DFT results

Within r2SCAN+U, CrSe2O6 (space group P2_1/c) is found to have a volume of 14.4 Å³/atom.
NiAl5 (space group C2/m) was studied in r2SCAN+rVV10, where its volume equals 14.4 Å³/atom.
Within SevenNet-0+D3(BJ) (machine-learned potential), SbNbO4 (space group C2/c) is found to have a volume of 13.0 Å³/atom. As measured, SbNbO4 (Pna21) has a volume of 13.47 Å³/atom (diffraction).
Ti2MnF9 (space group C2/m) was studied in r2SCAN+U, where its volume equals 15.5 Å³/atom.
NbSe3 (space group P2_1/m) was studied in r²SCAN, where its volume equals 22.6 Å³/atom. As measured, it has a volume of 21.24 Å³/atom (diffraction).
Cu3AgRu2 (space group Amm2) (+3% uniaxial strain along [001]) was studied in r²SCAN, where its volume equals 13.5 Å³/atom.
Within MACE-MPA-0 (machine-learned potential), FeCeSrBaO6 (space group F-43m) is found to have a volume of 14.6 Å³/atom.
Within r2SCAN+rVV10, Mg2Sr3As4 (space group C2/m) is found to have a volume of 26.2 Å³/atom.